AlLa8Zn2 [C2/m] was studied in r2SCAN, where its number of electrons in occupied 3p states per Al atom equals 2.1 and its barycentre of the filled part of the Al 3p band referenced to the Fermi energy equals -1.30 eV. Within r2SCAN shifted to the HSE06 gap, ThCu2P2 [P-3m1] is found to have a real part of the refractive index at 589 nm with the electric field perpendicular to c of 4.52 and a refractive index n in the crystallographic c direction at λ = 589 nm of 4.05. SnSe2/SnS bilayer was studied in r2SCAN+rVV10 (remark: unreliable, as it has next to no gap), where its interlayer binding energy equals 18.45 meV/Å², its d_int equals 3.287 Å and its interfacial dipole step ΔV equals 0.579 eV. Within r2SCAN, AgTe2Y [P212121] is found to have an orientationally averaged effective hole mass (harmonic average) of 0.430 m0. Within r2SCAN, the (010) surface of Na2S2O7 [P-1] (ending in O over O and Na, from the bulk band edges) is found to have a surface electron affinity χ of 1.89 eV. Within PBEsol, C2PSnTa4 [P-6m2] is found to have a lowest optical phonon frequency at Γ (imaginary shown as negative) of 74.05 cm-1, a phonon-limited basal-plane resistivity at 300 K of 17.25 micro-ohm cm, a c-axis resistivity due to electron-phonon scattering at 300 K of 42.82 micro-ohm cm, an electron-phonon coupling constant λ of 0.494 and an electronic mean free path at T = 300 K of 5.983 nm. Within HSE06, the Zn(2p3/2) photoemission peak of chalcopyrite zinc tin arsenide [I-42d] is found to have a VBM-referenced binding energy (BE) of 1018.56 eV. NaGeWO5 [C2/c] was studied in r2SCAN+U, where its valence-band separation Ev1 − Ev2 within the VBM spin channel equals 0.00 eV. Within r2SCAN, CrNb4W [P4/mmm] (remark: without LO-TO splitting) is found to have an ω_max(Γ) of 259 cm-1. Within r2SCAN, RhTaTi3 [C2/m] is found to have a number of electrons in occupied 3d states per Ti atom of 2.9, a barycentre of the filled part of the Ti 3d band referenced to the Fermi energy of -1.59 eV, a number of electrons in occupied 5d states per Ta atom of 4.2, a barycentre of the filled part of the Ta 5d band referenced to the Fermi energy of -1.74 eV, a number of electrons in occupied 4d states per Rh atom of 8.3 and a barycentre of the filled part of the Rh 4d band referenced to the Fermi energy of -3.37 eV. Within a model fitted to full electron-phonon transport (PBEsol, on bands fitted to HSE06's, with spin-orbit coupling), chalcopyrite silver aluminum telluride is found to have a maximum p-type power factor (direction-averaged, from a model fitted to full matrix elements) of 10 μW/(cm K²) and a peak directionally averaged thermoelectric power factor for electrons, predicted by a model fit to full matrix elements of 10 μW/(cm K²). 9R-cesium nickel fluoride was studied in r2SCAN+U, where its maximum local spin magnetic moment μ_spin within a sphere equals 1.75 Bohr magnetons. When CsNiF3 (P63/mmc) is measured, the ordered moment is 2.26 μB (for Ni, neutron diffraction). 1T-niobium ditelluride [P-3m1] (+0.75% [11-20] uniaxial strain) was studied in r2SCAN+D3(BJ), where its volume per atom equals 27.0 Å³/atom. Experimentally, unstrained NbTe2 (C2/m) has a volume of 26.20 Å³/atom (diffraction). Within r2SCAN+rVV10, AlSSi [R-3m] is found to have a volume per atom of 21.4 Å³/atom. Hf2N (dihafnium nitride) [P-3m1] was studied in PBEsol + spin-orbit coupling, where its a-axis resistivity at 300 K equals 46 micro-ohm cm and its resistivity ρc at T = 300 K equals 38 micro-ohm cm. Within PBEsol, Al3Ir4Sc [Im-3m] is found to have a bulk modulus B0 of 229 GPa.